DFT results

Formula	Space group	Case	Method	Remark	Result	measured
KLiCeBr6	P-31c	-	r²SCAN+rVV10	-	hole mass (in the ab plane) 12 m_e; hole mass (along c) 8.0 m_e	-
CrZrO4	P1	-	r²SCAN+U	-	magnetisation 0.35 T	-
2H-GaAs	-	ε_biax = -1.5% in the (11-20) plane	LDA	-	volume 21.9 Å³ per atom	unstrained GaAs (F-43m): volume 22.59 Å³/atom (diffraction)
YAuGe	P-62m	-	r2SCAN	-	field gradient Vzz (Y) 1.05 ×10²¹ V/m²; field gradient's asymmetry (Y) 0.65	-
Gd7YO12	I2_12_12_1	neutral point defect V_Y, in the yttrium-rich limit	r2SCAN	-	formation energy 13.59 eV	-
WTe2	P-6m2	-	r²SCAN+rVV10	-	elastic constant (C11) 136 GPa; elastic constant (C12) 28.6 GPa; elastic constant (C13) 13.0 GPa; elastic constant (C33) 36.0 GPa; elastic constant (C44) 6.7 GPa	-
Ag2CuZn3	Cmmm	(010) surface plane, 19.0 Å slab	WC	doubtful: it includes the strain energy of another functional's geometry	surface energy 1.56 J/m²	-
CaGa2P2	P63/mmc	holes	HSE06+SOC	-	Seebeck coefficient at 900 K (doping 1e+18 per cm³) 309 μV/K; Seebeck coefficient at 900 K (doping 1e+19 per cm³) 265 μV/K; Seebeck coefficient at 900 K (doping 1e+20 per cm³) 105 μV/K	-
K3NaIrO6	R-3c	-	r2SCAN	-	volume 15.8 Å³ per atom	-
Pb2V2O5(SeO3)2	P-1	-	RPBE	it relaxed far from the starting structure	formation energy -1.49 eV per atom	-
Ba3Si6O9N4	P3	holes	r²SCAN+SOC	The holes are so heavy that they may hop rather than move in bands, which the calculation assumes	Seebeck coefficient at 300 K (doping 1e+18 per cm³) 753 μV/K; Seebeck coefficient at 300 K (doping 1e+19 per cm³) 555 μV/K; Seebeck coefficient at 300 K (doping 1e+20 per cm³) 356 μV/K; Seebeck coefficient at 300 K (doping 1e+21 per cm³) 154 μV/K	-
GeAs2O7	P-1	-	r2SCAN	-	mean Bader charge (Ge) 2.66 e; mean Bader charge (As) 2.89 e; mean Bader charge (O) -1.21 e	-
hcp Al	-	+0.8% uniaxial strain parallel to [0001]	EAM (force field)	-	lowest optical phonon at the zone centre (negative if imaginary) 129.3 cm⁻¹	-
Sr5Au2O8	I4/mmm	-	r²SCAN+rVV10	-	shear modulus 44 GPa; Young's modulus 117 GPa	-
Lu2GeO5	Pnma	-	r²SCAN shifted to the HSE06 gap	-	onset of direct absorption at 1 per μm 5.63 eV; theoretical onset above band gap 0.37 eV; onset of direct absorption at 10 per μm 6.53 eV; direct absorption at 589 nm 0.00 per μm; efficiency of an ideal solar cell 0.5 μm thick by direct absorption 0.0 %	-
Bi3InO6	R-3	interstitial In, in the growth that favours it most	r²SCAN with HSE06 band edges	further charges may be stable	formation energy with Fermi level in mid gap 2.41 eV	-
P-3m1 SnS2(0001) on R-3m Sb2Te3(0001)	-	-	r²SCAN+rVV10	-	work of separation 0.231 J/m²; shortest distance across 3.58 Å; interface dipole 0.469 eV	-
CdSeO3	Pnma	-	HSE06	-	theoretical least direct gap 4.84 eV; theoretical band gap with spin-orbit coupling 4.69 eV	-
AuCuBi2O2Se2	P-4m2	-	sX-LDA	-	theoretical band gap 0.96 eV	-
F-43m AlAs(110) with a R-3c Ni3C(10-14) overlayer	-	-	r²SCAN+rVV10	this method failed a lab check: work of separation	work of separation 2.82 J/m²	-
Fm-3m Ag(111) on P63mc CdSe(0001)A	-	-	r²SCAN+rVV10	-	shortest distance across 2.86 Å; interface dipole 0.0515 eV	-
LiBa4Mo2N7	P2/c	(100) surface plane	r2SCAN	may be polar	surface energy 0.84 J/m²	-
OsTc2O8	P-3m1	-	r²SCAN+rVV10	-	theoretical band gap 0.31 eV	-
Ba3Pd3Zn3Ga2Si	Cm	-	r²SCAN+SOC	doubtful: it includes the strain energy of another functional's geometry	energy of mixing from BaPdZnGa and BaPdZnSi in the R3m structure 3.880 meV/atom	-